Calculated properties

Q: What does DFT-HSE06 give for Pd2ZnKF8 (space group P-1, triclinic)?
A: The size of the largest magnetic moment inside any palladium atomic sphere is 0.32 μB.

Task: estimate the DFT-HSE06 result for Fe5Nb(PO4)6 (space group P1).
Answer: size of the largest magnetic moment inside any iron atomic sphere 4.06 μB

Measurements on CrBiO3 (monoclinic distorted perovskite, C2/c) find an ordered moment of 2.55 μB (powder, for Cr, neutron diffraction).
Task: estimate the DFT-HSE06 result for CrBiO3 (space group R3c, rhombohedral).
Answer: size of the largest magnetic moment inside any chromium atomic sphere 2.43 μB

Task: estimate the DFT-HSE06 result for TiV3O8 (space group P1).
Answer: size of the largest magnetic moment inside any vanadium atomic sphere 0.77 μB

Task: estimate the DFT-HSE06 result for MgCo4O8 (space group C2/m).
Answer: size of the largest magnetic moment inside any cobalt atomic sphere 1.02 μB

Q: What does DFT-HSE06 give for RbNiRhF6 (space group P312)?
A: The size of the largest magnetic moment inside any nickel atomic sphere is 1.76 μB.

Task: estimate the DFT-HSE06 result for CeAg2RbCl8 (space group P-1, triclinic).
Answer: size of the largest magnetic moment inside any silver atomic sphere 0.16 μB

Task: estimate the DFT-HSE06 result for PaCo2Cs2O6 (space group P21/m, monoclinic).
Answer: size of the largest magnetic moment inside any cobalt atomic sphere 2.79 μB and size of the largest magnetic moment inside any oxygen atomic sphere 0.26 μB

Q: What does DFT-HSE06 give for RuRa2LiO6 (space group Fm-3m, cubic)?
A: The size of the largest magnetic moment inside any ruthenium atomic sphere is 0.52 μB.

Q: What does DFT-HSE06 give for GaMnBr2F (space group P4/mmm, tetragonal)?
A: The size of the largest magnetic moment inside any manganese atomic sphere is 4.06 μB.

Q: What does DFT-HSE06 give for ZrAtBr2 (space group Ama2, orthorhombic)?
A: The size of the largest magnetic moment inside any zirconium atomic sphere is 0.23 μB.

Task: estimate the DFT-HSE06 result for K3C2O6 (space group Pnnm, orthorhombic).
Answer: size of the largest magnetic moment inside any oxygen atomic sphere 0.11 μB

Task: estimate the DFT-HSE06 result for CoBaSbO5 (space group C2/c, monoclinic).
Answer: size of the largest magnetic moment inside any cobalt atomic sphere 2.93 μB and size of the largest magnetic moment inside any oxygen atomic sphere 0.19 μB

Task: estimate the DFT-HSE06 result for MoTl3Br7 (space group Cm, monoclinic).
Answer: size of the largest magnetic moment inside any molybdenum atomic sphere 2.11 μB and size of the largest magnetic moment inside any bromine atomic sphere 0.18 μB

Q: What does DFT-HSE06 give for AuMnCl4 (space group C2/c, monoclinic)?
A: The size of the largest magnetic moment inside any manganese atomic sphere is 3.79 μB.

Q: What does DFT-HSE06 give for Mg30CoAlO32 (space group P4/mmm)?
A: The size of the largest magnetic moment inside any cobalt atomic sphere is 1.85 μB.

Q: What does DFT-HSE06 give for NbRhNiO6 (space group P42nm, tetragonal)?
A: The size of the largest magnetic moment inside any nickel atomic sphere is 1.65 μB, the size of the largest magnetic moment inside any rhodium atomic sphere is 0.89 μB and the size of the largest magnetic moment inside any oxygen atomic sphere is 0.15 μB.

Task: estimate the DFT-HSE06 result for Tl3NiMn2F9 (space group P-3m1).
Answer: size of the largest magnetic moment inside any manganese atomic sphere 4.26 μB and size of the largest magnetic moment inside any nickel atomic sphere 1.75 μB

Q: What does DFT-HSE06 give for ZnCa3P (space group Pnma, orthorhombic)?
A: The size of the largest magnetic moment inside any zinc atomic sphere is 0.18 μB.

Q: What does DFT-HSE06 give for SnMnY2O6 (space group R3, rhombohedral)?
A: The size of the largest magnetic moment inside any manganese atomic sphere is 4.20 μB.

Task: estimate the DFT-HSE06 result for MnAg2F5 (space group C2/c, monoclinic).
Answer: size of the largest magnetic moment inside any manganese atomic sphere 3.29 μB

Task: estimate the DFT-HSE06 result for MnYO4 (space group I41/amd, tetragonal).
Answer: size of the largest magnetic moment inside any manganese atomic sphere 1.55 μB

Task: estimate the DFT-HSE06 result for Mo2O3 (space group R-3c, rhombohedral).
Answer: size of the largest magnetic moment inside any molybdenum atomic sphere 1.60 μB

Q: What does DFT-HSE06 give for KPbNiF6 (space group P312)?
A: The size of the largest magnetic moment inside any nickel atomic sphere is 1.79 μB, the size of the largest magnetic moment inside any lead atomic sphere is 0.19 μB and the size of the largest magnetic moment inside any fluorine atomic sphere is 0.13 μB.

Task: estimate the DFT-HSE06 result for MnLaSrSbO6 (space group Pc, monoclinic).
Answer: size of the largest magnetic moment inside any manganese atomic sphere 4.22 μB

Q: What does DFT-HSE06 give for CaScB2O6 (space group R-3, rhombohedral)?
A: The size of the largest magnetic moment inside any oxygen atomic sphere is 0.12 μB.

Q: What does DFT-HSE06 give for Mn2NiO8 (space group P-3, trigonal)?
A: The size of the largest magnetic moment inside any nickel atomic sphere is 1.65 μB.

Task: estimate the DFT-HSE06 result for BaFe2F8 (space group C2).
Answer: size of the largest magnetic moment inside any iron atomic sphere 4.07 μB and size of the largest magnetic moment inside any fluorine atomic sphere 0.12 μB

Q: What does DFT-HSE06 give for NaNiTc2O8 (space group C2/m)?
A: The size of the largest magnetic moment inside any nickel atomic sphere is 1.66 μB and the size of the largest magnetic moment inside any technetium atomic sphere is 0.20 μB.

Q: What does DFT-HSE06 give for Bi2RhY (space group I4/mmm, tetragonal)?
A: The size of the largest magnetic moment inside any rhodium atomic sphere is 0.61 μB.

Q: What does DFT-HSE06 give for Mn5TiO12 (space group C2/m)?
A: The size of the largest magnetic moment inside any manganese atomic sphere is 2.72 μB.

Q: What does DFT-HSE06 give for Rh3NiNa2F12 (space group R-3m, rhombohedral)?
A: The size of the largest magnetic moment inside any nickel atomic sphere is 1.76 μB and the size of the largest magnetic moment inside any rhodium atomic sphere is 0.25 μB.